{"formula": "cubic perovskite potassium cobalt trifluoride", "measured": "highest zone-centre phonon 422.9 cm⁻¹ (infrared reflectivity fit)", "xc": "BEEF-vdW", "remark": "without LO-TO splitting", "top zone-centre optical mode [1/cm]": 355}
{"formula": "cubic CrMo2W", "sg": "F-43m, no. 216", "case": "(110)-oriented surface, 4.3 Å film", "xc": "PBEsol+DMFT", "largest screened d-shell local moment in the paramagnetic phase [μ_B]": 0.679, "largest unscreened (instantaneous) d-shell local moment [μ_B]": 2.215, "quasiparticle mass enhancement factor m*/m_b": 1.302}
{"formula": "TlHIF7", "sg": "P-1", "xc": "r²SCAN", "avg. Bader vol. (Tl) [Å3]": 29.8, "avg. Bader vol. (H) [Å3]": 0.9, "avg. Bader vol. (I) [Å3]": 12.4, "avg. Bader vol. (F) [Å3]": 15.5}
{"formula": "trigonal Cu2ScYGe2", "sg": "P-3m1, no. 164", "xc": "r²SCAN", "real permittivity ε′ at 633 nm": -1.5, "dielectric loss factor ε″ at 633 nm wavelength": 17}